Calculated properties

DFT (PBEsol) predicts that CuPt-ordered In<sub>0.5</sub>Ga<sub>0.5</sub>P (11-20) (6.0 Å slab) has a WF of 4.9 eV.

DFT (r2SCAN) predicts that Pt3Cd [Pm-3m] has a ΔH<sub>f</sub> of -0.2 eV atom⁻¹.

DFT (PBEsol) gives rhombohedral barium titanate a theoretical density of 6.10 g/cm³. In the lab, BaTiO3 (tetragonal, P4mm) shows a density of 6.02 g/cm³ (calculated from crystal structure).

DFT (r2SCAN) gives PtZnSi [#62] an average volume per atom of 15 Å³ per atom.

DD-r2SCANH with spin-orbit coupling gives CsSiPTe [#5] a lowest direct band-to-band transition energy minus band gap in DD-r2SCANH of 0.00 eV.

DFT (r2SCAN) predicts that YAl2C2 [P63/mmc] has a theoretical density of 4.30 g/cm³ and a cohesive energy E<sub>c</sub> of 5.74 eV atom⁻¹.

RPBE predicts that aluminum (+1% [110] uniaxial strain, lateral dimensions fixed) has a mean density of states in a window of roughly ±0.2 eV centred on E<sub>F</sub> of 0.396 states/eV per atom, a mean carrier speed at the Fermi energy of 14.93 10⁵ m/s, a polarization-averaged intraband plasma energy of 12.38 eV, a (ρλ)_avg over directions of 5.068 10⁻¹⁶ Ω m², an E<sub>strained</sub> − E<sub>unstrained</sub> of 0.838 meV per atom and a uniaxial stress (tension positive) of 1.436 GPa. Experimentally, unstrained Al (Fm-3m) has a plasma energy of 15.1 eV (Drude plasma energy) and a product of resistivity and mean free path of 7.6 10⁻¹⁶ Ω m² (single crystal, by Fuchs' model, residual resistivity against thickness).

PET-OMat-S (machine-learned potential) predicts that AgTaW<sub>2</sub> [#35] has a lowest ω<sub>opt</sub>(Γ) (< 0 if imaginary) of 25.95 cm^-1.

DFT (PBEsol) predicts that YCuGa<sub>3</sub> [#107] has a ΔH<sub>f</sub> of -0.5 eV atom⁻¹.

r2SCAN+rVV10 gives Sr<sub>2</sub>TiSiO<sub>6</sub> [#225] a theoretical density of 5.39 g/cm³, a ΔE vs. competing phases of 58 meV per atom and a cohesive energy E<sub>c</sub> of 6.43 eV atom⁻¹.

DFT (r2SCAN) predicts that K2CuBAs2 [Cmcm] has a ΔH<sub>f</sub> of -0.2 eV atom⁻¹.

hybrid DFT (HSE06) predicts that bulk Janus 2H-molybdenum sulfide selenide has a calculated minimum direct energy gap of 1.93 eV.

DFT (r2SCAN) predicts that CeFe₂Ni₂Si [Cmmm] has a ΔH<sub>f</sub> of -0.3 eV atom⁻¹.

DFT (r2SCAN) gives rhombohedral Ni3Se2 [R32] a resistivity ρ at 300 K of 17 uOhm cm.

r2SCAN+rVV10 predicts that KSbTe<sub>2</sub> [#43] has a lowest Γ-point optical vibrational wavenumber of 28 cm^-1 and a maximum phonon frequency ω<sub>max</sub> at Γ (with NAC) of 174 cm^-1.

DFT (r2SCAN) predicts that NaAgF<sub>4</sub> [#12] has a theoretical density of 3.94 g/cm³, a ΔE vs. competing phases of 26 meV per atom and a cohesive energy E<sub>c</sub> of 3.11 eV atom⁻¹. In experiments on NaAgF4 (KBrF4 type, I4/mcm), the density is 4.23 g/cm³ (powder, X-ray density).

HSE03 gives SnPbGe2Se4 [Pm] a calculated electronic band gap of 0.8 eV.

a learned potential, harmonic, on a structure that the potential relaxed and DFT didn't predicts that Sc<sub>2</sub>WO<sub>6</sub> [#19] has a minimum optical mode frequency at Γ from a machine-learning force field (MLFF, imaginary modes negative) of 58 cm^-1, a ML-potential frequency of the top Gamma-point phonon excluding the LO shift of 858 cm^-1, a lowest cell-doubling zone-boundary phonon frequency (MLIP, imaginary modes shown as negative) of 50 cm^-1, a wavenumber of the largest imaginary mode from a machine-learned force field (written as negative, 0 if absent) of 0 cm^-1, a maximum phonon frequency (machine-learning potential) of 858 cm^-1 and an average phonon frequency from a machine-learning interatomic potential of 391 cm^-1.

r2SCAN+rVV10 predicts that LaAcCrS<sub>4</sub> [#107] has a magnetic moment of 0.0 μB per atom.

SevenNet-l3i5 (machine-learned potential) predicts that post-perovskite calcium iridate (under biaxial strain of +1.6% in the (001) plane) has an E<sub>strained</sub> − E<sub>unstrained</sub> of 5.543 meV per atom and a direction-averaged in-plane stress σ<sub>ip</sub> (positive for tension) of 4.656 GPa.

DFT (LDA) predicts that an atomically thin sheet of Bi<sub>2</sub>Sb<sub>2</sub>SeTe<sub>5</sub> [#6] (1-layer) has an energy of cleavage of 0.3 J m⁻².

DFT (PBE) gives SrZn<sub>2</sub>Sb<sub>2</sub> [#164] (under biaxial strain of +3% in the (0001) plane) an average volume per atom of 29 Å³ per atom. In the lab, unstrained SrZn2Sb2 (P-3m1) shows a volume of 27.06 Å³/atom (diffraction).

r2SCAN+rVV10 predicts that Rb2S5 [C2] has a theoretical density of 2.60 g/cm³ and a cohesive energy E<sub>c</sub> of 3.13 eV atom⁻¹. As measured, Rb2S5 (rhombic, P212121) has a density of 2.618 g/cm³ (288 K).

DFT (PBEsol) predicts that ordered Si<sub>0.5</sub>Ge<sub>0.25</sub>Sn<sub>0.25</sub> [#25] (under biaxial strain of +2.25% in the (001) plane) has a unit-cell edge length a of 4.143 Å, a b lattice parameter of 4.166 Å, a c-axis length of 5.668 Å, a theoretical density of 4.201 g/cm³, a mean NN distance of 2.470 Å and a min. Ge–1NN distance of 2.455 Å.